Values from experiment

| composition | unit cell volume, measured |
|---|---|
| Ho6FeBi2 (P-62m, Z = 1, diffraction) | 243 Å³, or 27.00 Å³ per atom |